Computed values

NiF₃ in R3̄, rhombohedral, double counting: following, kelvin: 600
functional: PBEsol+DMFT at 600 K with no U on the anions, paramagnetic
PM-state E_gap (DMFT): 1.2 eV
max. long-lived local moment mz (DMFT, PM phase): 1.8 μ_B
largest unscreened (instantaneous) local moment along one axis within DMFT: 1.84 μ_B

rock-salt TiC, (110)-plane biaxial strain: +1.6%, cell clamped out of plane
functional: rVV10
electronic DOS in a window of about ±0.2 eV centered on the Fermi energy: 0.156 states/eV per atom
mean magnitude of the group velocity on the Fermi surface: 5.487 10⁵ m/s
orientationally averaged unscreened plasma frequency: 3.516 eV
bulk resistivity × MFP, directional mean: 23.91 10⁻¹⁶ Ω m²
energy relative to the unstrained structure: 9.186 meV/atom
⟨σ∥⟩ (tension positive): 8.850 GPa

Os₃Hf₂ScSi₃ in Amm2, orthorhombic
functional: r2SCAN+rVV10
charge-current spin polarization Pj (majority spin positive): 0.0 %
square root of the Fermi-surface average of v_F²: 6.15 10⁵ m/s
minimum directional plasma frequency: 1.62 eV
bulk resistivity times mean free path, ρ0λ: 19.6 10⁻¹⁶ Ω m²
resistivity × electron MFP, best axis: 7.7 10⁻¹⁶ Ω m²
product of bulk resistivity and mean free path along the least favourable axis: 93.9 10⁻¹⁶ Ω m²

SnPd₂Dy in Fm3̄m, cubic
functional: GGA-PBE
volume per atom: 19.6 Å³ per atom
experiment: volume 18.97 Å³/atom (diffraction)

MnHgS₂ in P4̄m2, tetragonal
functional: r2SCAN+rVV10
magnetization M: 0.00 Bohr magnetons per atom

TaWGe₂Si₂ in P4/mmm, tetragonal
functional: GGA-PBE
ΔEf: -0.21 eV per atom

Ta₂CeO₆ in P1̄, triclinic
functional: GGA-PBE
mass density: 7.65 g/cc
energy relative to competing phases: 54 meV/atom
cohesive energy of the solid: 7.32 eV per atom

WIn₂O₄ in I4̄2d, tetragonal
functional: GGA-PBE
ΔEf: -1.58 eV per atom

ZnHgSTe in Pmm2, orthorhombic, biaxially strained by +1.6% in the (001) plane
functional: r²SCAN
energy relative to the unstrained structure: 2.190 meV/atom
⟨σ∥⟩ (tension positive): 0.893 GPa

K3OCl in Pnma
functional: r2SCAN+rVV10
static dielectric constant ε0: 8.6

Cs3Cu2I5 in Pnma
functional: r2SCAN+rVV10
magnetization M: 0.00 Bohr magnetons per atom

Zn₂CdS₃ in P3m1, trigonal
functional: PET-OMAD-S (machine-learned potential)
ΔEf: -0.74 eV per atom

BeRu in Pm3̄m, cubic
functional: GGA-PBE
ΔEf: -0.16 eV per atom

CaNa₄Sb₂ in R3̄m, rhombohedral
functional: r2SCAN+rVV10
volume per atom: 28.1 Å³ per atom

antifluorite Li₂Se
functional: PBE0@PBE
calculated min. direct gap: 5.097 eV

CdAs2 in I4122, at 1 GPa
functional: GGA-PBE
volume per atom: 25.9 Å³ per atom

SiF₂ in Pnma, orthorhombic
functional: r2SCAN+rVV10
volume per atom: 14.1 Å³ per atom

Lu₂PH₃ in P3̄m1, trigonal
functional: r²SCAN
ΔEf: -1.02 eV per atom

In₂CdCa in P4/mmm, tetragonal
functional: r²SCAN
ΔEf: -0.36 eV per atom

Zr₂HfCN₂ in P3̄m1, trigonal
functional: r²SCAN
frequency of the lowest Γ-point optical mode (negative values denote imaginary frequencies): 108.6 cm^-1

Ga₄HoNa in P6̄m2, hexagonal
functional: r²SCAN
mass density: 6.65 g/cc
energy relative to competing phases: -13 meV/atom
electronic density of states at the Fermi level N(EF): 0.09 per eV per atom

D022 Al₃Nb, uniaxially strained by +1% along [110]
functional: WC
electronic DOS in a window of about ±0.2 eV centered on the Fermi energy: 0.133 states/eV per atom

Tl2Te5 in I4/m
functional: GGA-PBE
remark: doubtful
me*: 0.14 m_e

1T-NbS2 in P-3m1, sheet, 3 layers
functional: PBE+D3(BJ)
cleaving energy: 0.64 J/m²

zinc-blende GeSi in F-43m
functional: r²SCAN
r2SCAN product of volumetric thermal expansion coefficient and isothermal bulk modulus at 300 K: 1.13 MPa/K

MoP in P6̄m2, hexagonal, at 8 GPa
functional: GGA-PBE
ρλ perpendicular to the c-axis: 12.45 10⁻¹⁶ Ω m²
ρ0λ along c: 8.884 10⁻¹⁶ Ω m²

MgZnIn4O8 in F-43m, at 9 GPa
functional: HSE06@PBE
calculated min. direct gap: 3.299 eV

InAgLa₂ in Fm3̄m, cubic
functional: r²SCAN
ΔEf: -0.45 eV per atom

NiHfAs in Pnma, orthorhombic
functional: r²SCAN
mass density: 11.57 g/cc
energy relative to competing phases: -7 meV/atom
cohesive energy of the solid: 5.47 eV per atom
electronic density of states at the Fermi level N(EF): 0.44 per eV per atom

Ga₂PAs in R3̄m, rhombohedral
functional: MACE-MPA-0 (machine-learned potential)
ΔEf: -0.07 eV per atom

Ba2MgWSe6 in Fm-3m
functional: GGA-PBEsol
frequency of the lowest Γ-point optical mode (negative values denote imaginary frequencies): -59.73 cm^-1

AlGaMgSe₄ in I4̄, tetragonal
functional: r2SCAN+rVV10
ΔEf: -1.04 eV per atom